Na32PdO15 (space group P4/mmm) | DFT (r2SCAN) | formation enthalpy: -1.23 eV/atom
Ti2CN (space group I41/amd) | DFT (r2SCAN) | min. plasma freq. over all directions: 4.32 eV | plasma frequency maximized over polarization directions: 6.04 eV | RMS Fermi velocity v_F,rms: 6.11 10⁵ m/s | resistivity–mean free path product: 10.2 10⁻¹⁶ Ω m² | best-axis ρλ product: 8.9 10⁻¹⁶ Ω m² | worst-axis ρλ product: 14.9 10⁻¹⁶ Ω m²
Au, external pressure of 4 GPa | DFT (r2SCAN) | electronic DOS in a window of about ±0.2 eV centered on the Fermi energy: 0.266 states/eV per atom | average Fermi velocity: 14.32 10⁵ m/s | isotropically averaged Drude plasma energy: 9.250 eV | product of resistivity and electron mean free path, averaged over directions: 8.377 10⁻¹⁶ Ω m² [expt.: Au (Fm-3m) at ambient pressure: plasma energy 8.9 eV (Drude fit with constant interband permittivity)]
In2AlP2Sb (space group P3m1), in the Ga2AlP2Sb lattice | DFT (LDA) | electronic DOS in a window of about ±0.2 eV centered on the Fermi energy: 0.127 states/eV per atom
AgNbO3 (space group R3c) | DFT (r2SCAN) | cell volume per atom: 12.3 A^3/atom [expt.: AgNbO3 (Pbcm): volume 12.15 Å³/atom (292 K, diffraction)]
HfNiAl (space group P-62m) | DFT (r2SCAN) | magnetic moment: 0.00 μB per atom
B20 NiSi | DFT (LDA) | cell volume per atom: 10.9 A^3/atom [expt.: NiSi (Pnma): volume 12.10 Å³/atom (diffraction)]
YbPdZn (space group Pnma) | DFT (r2SCAN) | mass per unit volume: 9.92 g cm⁻³ | energy relative to competing phases: -34 meV atom⁻¹ | cohesive energy per atom: 3.27 eV/atom | DOS at the Fermi level: 0.66 per eV per atom
ordered AlAs0.5P0.5 (space group P-4m2), 1/1 superlattice | GW (G₀W₀@PBE) | calculated E_gap: 1.94 eV
Ni7Se6 (space group P-62m) | DFT (r2SCAN) | cell volume per atom: 15.6 A^3/atom
L12 TiPt3 | DFT (r2SCAN) | phonon-limited resistivity at room temperature along the most conductive direction (r2SCAN): 14.46 uOhm cm | resistivity ratio of the least conductive to the most conductive direction at the r2SCAN level: 1 | Ziman resistivity ρ_e-ph at T = 77 K (r²SCAN): 2.42 uOhm cm | temperature coefficient of the phonon-limited resistivity at room temperature in r2SCAN: 0.36 % per K | r2SCAN Drude scattering time τ at room temperature: 51.7 fs | plasma energy ħω_p (r2SCAN): 2.56 eV
Ca2IrSi2 (space group C2/c) | DFT (r2SCAN) | magnetic moment: 0.00 μB per atom
V3O4 (space group P-1) | r²SCAN+U | maximum local magnetic moment: 1.92 μ_B | μ_0M_s: 0.00 T | spin polarization ratio at the Fermi energy (absolute value): 0.0 % | ferromagnetic stabilization energy relative to the lowest competing magnetic order: -92 meV per magnetic atom
PuPtAs (space group P63/mmc) | DFT (r2SCAN) | mass per unit volume: 13.47 g cm⁻³ | energy relative to competing phases: -115 meV atom⁻¹ | cohesive energy per atom: 5.14 eV/atom | DOS at the Fermi level: 0.04 per eV per atom
BaIr2P2(101) surface (space group I4/mmm), 7.5 Å thick film | DFT (PBE) | calculated E_gap: 0.00 eV
BaMgZn4P4 (space group P-3m1) | DFT (r2SCAN) | cell volume per atom: 19.6 A^3/atom
CuFeF5 (space group P2/m) | DFT (PBE) | mass per unit volume: 3.31 g cm⁻³ | energy relative to competing phases: 32 meV atom⁻¹ | cohesive energy per atom: 3.91 eV/atom
antifluorite Na2Te | PET-OMAD-S (machine-learned potential) | compression modulus: 19 GPa
K2HfP2 (space group Ibam) | DFT (PBE) | cell volume per atom: 32.0 A^3/atom
In2(BH4)Br (space group R3m) | DFT (r2SCAN) | cell volume per atom: 18.7 A^3/atom
LiSnAsTe (space group Pca21) | DFT (PBEsol) | magnetic moment: 0.00 μB per atom
CsSiON (space group Pca21) | hybrid DFT (HSE06) | calculated E_gap: 3.86 eV
KTl2F3 (space group I4/mmm) | hybrid DFT (HSE06) | calculated minimum vertical gap between the valence and conduction bands: 3.84 eV
PtAs2 (space group Pa-3) | DFT (r2SCAN) | mass per unit volume: 10.56 g cm⁻³ | cohesive energy per atom: 4.40 eV/atom [expt.: density 10.58 g/cm³ (sperrylite, natural crystal)]
YPdGa2 (space group Cmcm) | DFT (PBEsol) | ρ_max/ρ_min over crystal directions: 1.10 | electron-phonon resistivity at room temperature along the direction of highest conductivity: 22.93 uOhm cm | resistivity of a square wire of width 8 nm at room temperature: 38.7 uOhm cm | τ_Drude(300 K): 11.1 fs | PBEsol plasma energy: 4.26 eV | Ziman resistivity ρ_e-ph at T = 77 K: 4.31 uOhm cm
MgNi2Sn (space group Fm-3m) | PET-OMAD-S (machine-learned potential) | compression modulus: 120 GPa
chalcopyrite CuFeS2 | r²SCAN+rVV10 | maximal altermagnetic spin-splitting energy: 0.16 eV | stabilization energy of the best altermagnetic state over the best non-altermagnetic state: 68.6 meV per magnetic atom
V2CH (space group Pbcn) | DFT (r2SCAN) | shear modulus μ: 163 GPa | E-modulus: 408 GPa
CaCuOF (space group P4/nmm) | DFT (r2SCAN) | formation enthalpy: -2.24 eV/atom
t-ZrO2, (001) in-plane biaxial strain of +2.4%, no out-of-plane cell relaxation | DFT (PBEsol) | minimum optical phonon frequency ω_min at the Γ point (imaginary modes negative): 25.01 1/cm
rock-salt RbBr (space group Fm-3m) | DFT (PBEsol) | compression modulus: 14 GPa [expt.: bulk modulus 13.7 GPa (295 K, average of room-temperature measurements in Landolt-Börnstein)]
NaCuHfSe2S (space group Cmcm) | hybrid DFT (HSE06) | calculated E_gap: 1.23 eV